Simulation summary

Cu₂Ti (space group Cmcm), at 300 kelvin | DFT-r2SCAN | frequency at which the normalised accumulated lattice thermal conductivity reaches 50% 98 cm-1 | frequency at which the normalised accumulated lattice thermal conductivity reaches 90% 180 cm-1
Ta4RhIr3 (space group Pmmm) | DFT-r2SCAN | shear elastic modulus 107 GPa | E-modulus 285 GPa | Poisson's ratio 0.33 | theoretical density 18.5 g/cm^3 | bulk modulus 284 GPa | universal elastic anisotropy (AU) 0.90
PtTe₅ (space group P2/m) | r2SCAN+rVV10 | cell volume per atom 29.1 Å³/atom
HgK₄P₂ (space group R3̄m) | r2SCAN + SOC | r2SCAN band gap with spin-orbit coupling 1.36 eV
MnBeTe₂ (space group I4̄2d) | DFT-r2SCAN (remark: not the ground state) | magnetic moment per atom 1.25 μB per atom
melt-quenched amorphous Fe–Y–Si–B (55 at.% Fe, 20 at.% Y, 12 at.% Si and 13 at.% B) | DFT-r2SCAN (remark: a learned potential made the glass) | harmonic specific heat at 100 K 0.240 kJ/(kg K) | harmonic specific heat at 150 K 0.323 kJ/(kg K) | harmonic specific heat at 200 K 0.371 kJ/(kg K) | harmonic specific heat at 250 K 0.399 kJ/(kg K) | harmonic specific heat at 300 K 0.418 kJ/(kg K) | harmonic specific heat at 400 K 0.439 kJ/(kg K)
Mg₅Li₃GeSb₃ (space group R3m) | DFT-r2SCAN | bulk modulus B 43 GPa
Rb₃CsGe₂Cl₆Br₂ (space group Amm2) | GAM | energy relative to the composition-weighted average of Cs₂GeCl₃Br and Rb₂GeCl₃Br in their I4mm forms -0.966 meV/atom
PdAs₂O₆ (space group P3̄1m) | DFT-r2SCAN | effective mass of conduction electrons within the a–b plane 2.9 m0 | effective mass of electrons along the crystallographic c axis 3.5 m0
B2 FeRh (space group Pm-3m) | DFT-r2SCAN (remark: metallic, and in good metals electrons carry most of the heat) | Wiedemann–Franz estimate of the electron thermal conductivity in PBEsol at 300 K 220 W m⁻¹ K⁻¹ | Pugh's ratio B/G 2.50 | P-wave velocity VP 5.80 km s⁻¹ | transverse acoustic velocity 2.96 km s⁻¹ | Debye sound velocity vD 3.32 km s⁻¹ | ΘD 416 K | minimum lattice contribution to the thermal conductivity 1.2 W m⁻¹ K⁻¹
Ca5Sn2As6 (space group Pbam), (100) surface, ending in half a plane of Ca over As | r2SCAN+rVV10 | scalar surface stress ½ Tr f (positive if tensile) 0.6 N/m
C₁₀H₁₀Cl₂HgN₆O₂ (space group P1̄), pressurized to 1.5 GPa | rVV10 | softest optical mode frequency at q = 0 (negative if unstable) 22.10 cm-1
PdLaSb (space group P6₃/mmc), holes | r2SCAN + SOC (remark: The undoped crystal's own electrons and holes change the coefficient by 10 μV/K or more up to 10²⁰ per cm³ at 300 K, up to 10²⁰ at 600 K and up to 10²⁰ at 900 K, and the second set's often at heavier doping and lower temperature too. Those values, of which some even have their sign reversed, hang on the overlap, and on giving electrons and holes the same relaxation time) | Seebeck coefficient S at T = 300 K and doping concentration 1e+18 cm⁻³ -16 uV/K | Seebeck coefficient S at T = 300 K and doping concentration 1e+19 cm⁻³ -14 uV/K
HgAg₂SiO₄ (space group Fmm2) | r2SCAN + SOC (remark: The undoped crystal's own electrons and holes change the coefficient by 10 μV/K or more up to 10²⁰ per cm³ at 300 K, up to 10²¹ at 600 K and up to 10²¹ at 900 K, and the second set's often at heavier doping and lower temperature too. Those values, of which some even have their sign reversed, hang on the gap, and on giving electrons and holes the same relaxation time. r2SCAN usually makes a gap too narrow. HSE06 gives these bands a gap of 1.09 eV) | σ/τ (undoped, 300 K) 0.85 ×10¹⁸ per Ω m s | σ/τ (undoped, 600 K) 3.4 ×10¹⁸ per Ω m s | σ/τ (undoped, 900 K) 7.0 ×10¹⁸ per Ω m s
NiCu₂Ir (space group I4/mmm), -2.4% biaxial strain in (100), no Poisson relaxation | DFT-PBEsol | electronic density of states near the Fermi level (within about 0.2 eV) 1.522 states/eV per atom | average Fermi velocity 1.850 10⁵ m/s | spin polarisation in the vicinity of the Fermi level -25.95 % | maximum local spin moment 0.302 μ_B | energy relative to the unstrained structure 22.12 meV/atom | average in-plane stress (σxx + σyy)/2 (tensile > 0) -12.93 GPa
Fe₂CaI₈ (space group C2/m), (100) facet | DFT-r2SCAN | γ_surf 0.04 J/m^2
Cr₂SiO₄ (space group Fddd) | r2SCAN+U | Si–O nearest-neighbor distance 1.63 angstrom | Cr–O nearest-neighbor distance 2.00 angstrom
LiRhC₂O₆ (space group R3̄) | DFT-r2SCAN | cell volume per atom 9.1 Å³/atom
Np₃Tl₄NaO₁₂ (space group Im3̄m) | DFT-r2SCAN | E_form -2.27 eV/atom
Zn₄Cu₂Pt₃ (space group C2/m) | DFT-r2SCAN | C11 231 GPa | C12 160 GPa | C13 128 GPa | C22 216 GPa | C23 146 GPa | C33 228 GPa
PrOBr (space group P4/nmm), at 300 K | r2SCAN+rVV10 | median speed of heat-carrying phonons along the highest-κ direction 1.9 km s⁻¹ | τ_median of heat carriers along the axis of largest κ 7.3 ps
La₅BaS₆ (space group C2/m) | r2SCAN+rVV10 | mean Ba Bader volume 25.3 Å^3 | mean La Bader volume 22.9 Å^3 | mean S Bader volume 29.0 Å^3
CaBaTe₄ (space group P4/nbm), hydrogen at an interstitial site | DD-RSH-CAM | (+/-) defect level above the top of the valence band 0.26 eV | (+/-) defect level below the bottom of the conduction band 0.71 eV
α-quartz SiO₂, +1% axial strain in the [0001] direction | Tersoff (force field) | cell volume per atom 13.8 Å³/atom; vs measured: unstrained SiO2 (P3221): volume = 13.03 Å³/atom (diffraction)